{"compound": "wurtzite CdTe", "space_group": "P63mc", "system": "interstitial Cd", "method": "r2SCAN+rVV10 with HSE06 band edges", "remark": "further charges may be stable", "ZPL (e⁻ capture at q = +2) [eV]": 0.85, "relaxation energy for electron capture in charge state +2 [eV]": 0.20, "average vibrational quantum for electron capture by a centre of charge +2 [meV]": 14, "lower bound on the Huang–Rhys factor S for electron capture in charge state +2": 13.9, "classical barrier for electron capture by multiphonon emission at a center of charge +2 [eV]": 0.52, "photoluminescence peak energy for radiative recombination of a conduction-band electron with the defect in charge state +2 [eV]": 0.65}
{"compound": "K2 Sb2 Se6 Sn1", "space_group": "P-3, trigonal", "method": "r2SCAN+rVV10", "m_e* (DOS) [mₑ]": 0.50, "effective conduction band density of states (300 K) [cm⁻³]": 8.8e+18, "splitting between the lowest and second-lowest conduction bands [eV]": 1.43, "effective mass of a hole (m*_h) [mₑ]": 1.1, "m_h* (DOS) [mₑ]": 4.5, "effective density of states at the valence band edge at 300 K [cm⁻³]": 2.4e+20}
{"compound": "Cu/Ru", "method": "r2SCAN", "excess energy per unit interface area [J m⁻²]": 1.05, "ideal work of separation [J m⁻²]": 3.363}
{"compound": "Cu2 Te4 W1", "space_group": "I-42m, tetragonal", "method": "rev-vdW-DF2", "interlayer slip barrier per unit area [meV/Å²]": 7.01, "energy barrier for interlayer sliding at the more resistant gap if two exist [meV/Å²]": 7.01}
{"compound": "Cd1 O1", "space_group": "I4/m, tetragonal", "system": "(100) surface, 9.0-Å-thick slab", "method": "HSE06", "mean nearest-neighbour distance [Å]": 2.221, "film thickness measured between the outermost atomic centers [Å]": 4.707, "shortest interatomic distance d_min [Å]": 2.215}
{"compound": "Cu2 Sn1 Sr1", "space_group": "R-3m, rhombohedral", "method": "r2SCAN", "width of the photon-energy range with hyperbolic dispersion [eV]": 0.03, "absorptive part ε_2 of the interband dielectric function averaged from 800 to 2500 nm": 18}
{"compound": "Br1 C1 Pu1", "space_group": "C2/m, monoclinic", "method": "HSE06", "calculated VBM–CBM gap [eV]": 0.0}
{"compound": "F1 O2 Sb1", "space_group": "Cc, monoclinic", "system": "F interstitial (F(i))", "method": "r2SCAN with HSE06 band edges", "remark": "further charges may be stable", "zero-phonon energy for hole capture at a centre of charge -1 [eV]": 1.77, "relaxation energy for hole capture in charge state -1 [eV]": 0.93, "mean phonon energy E_ph for capture of a hole by the -1 charge state [meV]": 21, "lower bound on the Huang–Rhys factor S for hole capture in charge state -1": 43.9, "classical NMP hole-capture barrier (initial charge state -1) [eV]": 0.19, "emission peak energy for radiative hole capture in charge state -1 [eV]": 0.84}
{"compound": "Ca2 Mg5 Si3", "space_group": "P4mm, tetragonal", "method": "r2SCAN", "D_calc [g/cm^3]": 2.101, "mean nearest-neighbour distance [Å]": 2.740, "unit cell dimension a [Å]": 4.365, "c-axis length [Å]": 11.86, "average distance from the Ca site to its first coordination shell [Å]": 3.423}
{"compound": "rock-salt SnAs", "method": "PBEsol+SOC", "ħω_ph at 50% of cumulative ρ(77 K) [meV]": 15}
{"compound": "Al1 Mg2 Rh1", "space_group": "P4mm, tetragonal", "method": "r2SCAN", "real part of the dielectric function at 633 nm": -2.7, "imaginary dielectric function ε_2(633 nm)": 17}
{"compound": "Bi4 Te5", "space_group": "C2/m, monoclinic", "method": "r2SCAN+rVV10", "enthalpy of formation [eV/atom]": -0.2, "experimental value": "Bi4 Te5 (P-3m1): formation enthalpy -149.2 kJ/mol (powder, 298 K, EMF of concentration cells)"}
{"compound": "Cd2 F8 Mo1 Na1", "space_group": "Cmmm, orthorhombic", "method": "r2SCAN+U", "enthalpy of formation [eV/atom]": -2.7}
{"compound": "CaAu8Zn2", "space_group": "C2/m", "method": "r2SCAN", "plasma frequency [eV]": 5.28, "root-mean-square Fermi velocity [×10⁵ m/s]": 9.33, "ρ_0 × λ [×10⁻¹⁶ Ω m²]": 17.5, "minimum plasma energy ħω_p [eV]": 4.55, "maximum plasma frequency [eV]": 6.05, "electrical resistivity times electron mean free path (ρ·λ) for transport along the best axis [×10⁻¹⁶ Ω m²]": 14.2}
{"compound": "Ca1 Cr1 Cs1 F6", "space_group": "Imma, orthorhombic", "method": "r2SCAN+U", "modulus of the calcium nuclear quadrupole coupling e²Qq/h [MHz]": 3.33, "highest Ca NQR frequency [MHz]": 0.697, "principal component of the electric field gradient at the chromium site [×10²¹ V/m²]": 3.42, "η of the EFG at Cr": 0.02, "modulus of the chromium nuclear quadrupole coupling e²Qq/h [MHz]": 12.4, "highest Cr NQR frequency [MHz]": 6.21}
{"compound": "BaSr2ZnO4", "space_group": "Cmcm", "method": "r2SCAN", "remark": "has imaginary modes", "maximum imaginary frequency in the phonon spectrum (given as negative) [cm-1]": -69, "largest phonon frequency in the Brillouin zone [cm-1]": 597, "highest long-wavelength LO phonon frequency ω_LO [cm-1]": 597}